First-principles data

* Y8PtSe4S3 (space group R-3m): DFT (r2SCAN) lightness in the CIE L*a*b* color space 64, CIELAB a* 2, CIELAB b* (+ yellow, − blue) 9, colour coordinate C* (CIELAB) 9
* Pm2(CN2)S2 (space group C2/m): hybrid DFT (HSE06) (remark: 4f levels left out) calculated energy band gap 3.8 eV
* zirconium palladium antimonide ZrPd5Sb (space group P4/mmm): DFT (r2SCAN) lightness in the CIE L*a*b* color space 83, CIELAB a* -1, CIELAB b* (+ yellow, − blue) 5, colour coordinate C* (CIELAB) 5
* barium cobalt oxide Ba3CoO6 (space group C2/m), on the lattice of Ba3IrO6: DFT (r2SCAN) magnetization M 0.3 μB/atom
* strontium calcium lead selenide Sr2CaPbSe4 (space group P2/m): r²SCAN shifted to the HSE06 gap with spin–orbit coupling n(0) 2.52, ε_∞ 6.37, real part of the complex refractive index at 589 nm 2.76, birefringence in the long-wavelength limit 0.039, birefringence at 589 nm 0.081, direct optical absorption onset E_onset at 1 μm⁻¹ 2.60 eV
* cesium gadolinium manganese selenide CsGdMnSe3 (space group Cmcm): r²SCAN+rVV10 root-mean-square displacement of manganese atoms along a at 298 K 0.106 Å, rms displacement of Mn along the b axis at 298 K 0.134 Å, rms vibrational amplitude of manganese in the c direction at 298 K 0.102 Å, root-mean-square displacement of selenium atoms along a at 298 K 0.104 Å, rms displacement of Se along the b axis at 298 K 0.118 Å, rms vibrational amplitude of selenium in the c direction at 298 K 0.106 Å
* La-Ni-In compound La5Ni6In11 (space group Cmmm): DFT (r2SCAN) C11 133 GPa, C12 47.4 GPa, C13 57.3 GPa, C22 128 GPa, C23 55.3 GPa, C33 138 GPa
* HfZr2Se3Te3 (space group Cm), isolated sheet, 1 layer: rVV10 cleavage energy E_cl 0.4 J m-2
* Hf-Zr-Cu-Zn compound HfZrCuZn (space group F-43m): DFT (r2SCAN) D(E_F) 0.80 per eV per atom
* rhodium/indium phosphide (110): DFT (r2SCAN) interface energy E_int -1.24 J m-2
* potassium gold selenide K3AuSe2 (space group R-3c): r²SCAN+rVV10 occupation n_3p per K atom 6.0, VBM-referenced center of mass of the occupied K 3p partial DOS -13.36 eV, occupation n_5d per Au atom 9.7, VBM-referenced center of mass of the occupied Au 5d partial DOS -3.02 eV, occupation n_4p per Se atom 5.1, VBM-referenced center of mass of the occupied Se 4p partial DOS -1.09 eV
* OsSe2Br12 (space group C2/m): r²SCAN+rVV10 C44 7.3 GPa, C55 8.1 GPa, C66 3.0 GPa, C15 4.4 GPa, C25 -1.4 GPa, C35 -4.1 GPa
* Cr-Co-Ru compound Cr2CoRu (space group Pmmm): DFT (r2SCAN) Co-site V_zz 1.93 ×10²¹ V/m², asymmetry parameter η of the Co EFG tensor 0.12, absolute value of eQV_zz/h at the cobalt nucleus 19.6 MHz, position of the highest-frequency peak in the cobalt NQR spectrum 4.20 MHz, Ru-site V_zz -2.82 ×10²¹ V/m², asymmetry parameter η of the Ru EFG tensor 0.34
* Ba-Zn-In compound BaZnIn3 (space group I-4m2): DFT (r2SCAN) unscreened Drude plasma energy 4.63 eV, minimum unscreened ħω_p over polarizations 3.82 eV, lowest-energy plasmon 10.57 eV, Q_LSP (−ε′/ε″) at 633 nm 0.06, solar absorptance α_s (opaque) 40 %, visible light transmission (VLT) through a 10 nm film 19 %
* Ca-Y-In compound Ca5YIn6 (space group Immm): DFT (r2SCAN) shear modulus 23.3 GPa, E 59.0 GPa, ν 0.26, D_calc 4.85 g/cc, bulk modulus under hydrostatic loading 41.5 GPa, Ranganathan–Ostoja-Starzewski anisotropy index 3.1
* mercury tungsten oxide Hg2WO4 (space group C2/c): hybrid DFT (HSE06) ε_∞ 5.19, index of refraction 2.28, refractive index anisotropy (Δn) 0.439, sub-bandgap reflectance 0.152, electronic polarizability 16.0 Å³ per formula unit
* permingeatite (Cu3SbSe4): DFT (r2SCAN) shear modulus 23.7 GPa, E 63.4 GPa, ν 0.34, D_calc 5.76 g/cc, bulk modulus under hydrostatic loading 65.4 GPa, Ranganathan–Ostoja-Starzewski anisotropy index 0.75; vs expt.: shear modulus = 19 GPa (298 K), Young's modulus = 53 GPa (298 K), Poisson's ratio = 0.3 (polycrystal, 96.6% dense, 295 K, from measured sound velocities), density = 6 g/cm³ (298 K, pycnometric)
* CaYbNBr (space group R3m): hybrid DFT (HSE06) calculated energy band gap 1.5 eV
* Pt-Pd-Tl compound PtPd2Tl (space group C2/m): optB88-vdW density of states N(E) averaged over approximately E_F ± 0.4 eV 0.823 states/eV per atom
* gamma-CuI (space group F-43m): revPBE calculated minimum direct band gap 1.11 eV; vs expt.: band gap = 3.1 eV (γ, direct)
* molybdenum rhodium boride Mo3RhB3 (space group Cmcm): DFT (r2SCAN) formation energy per atom -0.5 eV/atom
* Cd3ZnTe4 (space group I-42m), (102) surface, ending in Te over Cd3ZnTe2: r²SCAN+rVV10 surface energy 0.4 J m-2
* MgGe(BO3)2 (space group R-3): hybrid DFT (HSE06) calculated minimum direct band gap 6.81 eV, calculated E_gap with SO coupling 6.65 eV, D_calc 4.10 g/cc, energy above the convex hull of competing phases 19 meV atom⁻¹
* barium strontium cobalt selenide Ba2SrCoSe6 (space group Fm-3m): DFT (r2SCAN) D_calc 5.205 g/cc, average nearest-neighbor distance 2.666 Å, lattice constant a 10.45 Å, Co-site bond length averaged over the 6 nearest neighbours 2.336 Å